When ZnF2 (P42/mnm, 6 atoms per cell, diffraction) is measured, the cell volume is 69.32 Å³, or 11.55 Å³ per atom.
When TbAs (Fm-3m, Z = 4, diffraction) is measured, the cell volume is 197.8 Å³, or 24.73 Å³ per atom.
Researchers measured C5N6O3 (Pbca, 112 atoms per cell, 293 K, diffraction) and found that its cell volume is 1510 Å³, or 13.49 Å³ per atom.
Researchers measured Mn2Au (MoSi2 type, I4/mmm, Z = 2) and found that its cell volume is 95.72 Å³, or 15.95 Å³ per atom.
Researchers measured C9H6O7Yb (P-1, Z = 2, 295 K, diffraction) and found that its cell volume is 497.2 Å³, or 10.81 Å³ per atom.
Researchers measured Gd2O2S (hexagonal La2O3 type, P-3m1, Z = 1) and found that its cell volume is 85.64 Å³, or 17.13 Å³ per atom.
Researchers measured ZnH2O2 (P212121, Z = 4, 5 K, diffraction) and found that its cell volume is 213 Å³, or 10.65 Å³ per atom.
When InTm (CsCl type, Pm-3m, Z = 1, 298 K) is measured, the cell volume is 52.19 Å³, or 26.09 Å³ per atom.
When SnO (P4/nmm, Z = 2, diffraction) is measured, the cell volume is 69.91 Å³, or 17.48 Å³ per atom.
Researchers measured YbAl3Pd2 (P6/mmm, Z = 3, 300 K, diffraction) and found that its cell volume is 314.4 Å³, or 17.47 Å³ per atom.
Researchers measured Y3Al5O12 (Ia-3d, Z = 8) and found that its cell volume is 1732 Å³, or 10.82 Å³ per atom.
When NdS (NaCl type, Fm-3m, 8 atoms per cell) is measured, the cell volume is 186.7 Å³, or 23.33 Å³ per atom.
Researchers measured C5H6Cl2HgI2N2 (P-1, Z = 2, 150 K, diffraction) and found that its cell volume is 602.9 Å³, or 16.75 Å³ per atom.
When Bi2W2O9 (Pbcn, Z = 4, 298 K, diffraction) is measured, the cell volume is 697.6 Å³, or 13.41 Å³ per atom.
When Ba3B3Pb2ClO9 (C2221, Z = 4, 296 K, diffraction) is measured, the cell volume is 1201 Å³, or 16.68 Å³ per atom.
Researchers measured LiB(CN)4 (cubic, P-43m, 10 atoms per cell) and found that its cell volume is 164.7 Å³, or 16.47 Å³ per atom.
Researchers measured SrHCl (PbFCl type, P4/nmm, Z = 2) and found that its cell volume is 116.3 Å³, or 19.39 Å³ per atom.
Researchers measured Cs3MnBr5 (I4/mcm, 36 atoms per cell, 295 K, powder X-ray diffraction) and found that its cell volume is 1434 Å³, or 39.83 Å³ per atom.
Researchers measured MgSiO3 (Pnma, 20 atoms per cell, single crystal, 297 K, single-crystal X-ray diffraction) and found that its cell volume is 163.8 Å³, or 8.19 Å³ per atom.
Researchers measured SbO2 (Fd-3m, 96 atoms per cell, diffraction) and found that its cell volume is 1067 Å³, or 11.12 Å³ per atom.
When SmH2 (Fm-3m, Z = 4) is measured, the cell volume is 154.2 Å³, or 12.85 Å³ per atom.
Researchers measured BaZnO2 (P3121, 12 atoms per cell, diffraction) and found that its cell volume is 204 Å³, or 17.00 Å³ per atom.
When Ca3Cr2Si3O12 (Ia-3d, Z = 8, diffraction) is measured, the cell volume is 1727 Å³, or 10.79 Å³ per atom.
When (NH4)2SiF6 (cryptohalite, Fm-3m, Z = 4) is measured, the cell volume is 591.6 Å³, or 8.70 Å³ per atom.
Researchers measured Ni2MnSn (L2_1, Fm-3m, Z = 4) and found that its cell volume is 221.7 Å³, or 13.85 Å³ per atom.
Researchers measured Co(OH)2 (CdI2 type, P-3m1, Z = 1) and found that its cell volume is 40.34 Å³, or 8.07 Å³ per atom.
Researchers measured SmRu4B4 (LuRu4B4 type, I41/acd, Z = 8) and found that its cell volume is 842.4 Å³, or 11.70 Å³ per atom.
Researchers measured CoH7C2NCl2O2 (P212121, Z = 8, 170 K, diffraction) and found that its cell volume is 1562 Å³, or 13.02 Å³ per atom.
When La (β (ccp), Fm-3m, 4 atoms per cell) is measured, the cell volume is 149.1 Å³, or 37.28 Å³ per atom.
Researchers measured NdP (NaCl type (B1), Fm-3m, Z = 4) and found that its cell volume is 198.2 Å³, or 24.77 Å³ per atom.
When Ni3Ga7 (Im-3m, 40 atoms per cell, single crystal, single-crystal X-ray diffraction) is measured, the cell volume is 598.8 Å³, or 14.97 Å³ per atom.
When Zr4Re2N (Fd-3m, Z = 16, powder, X-ray diffraction) is measured, the cell volume is 1870 Å³, or 16.70 Å³ per atom.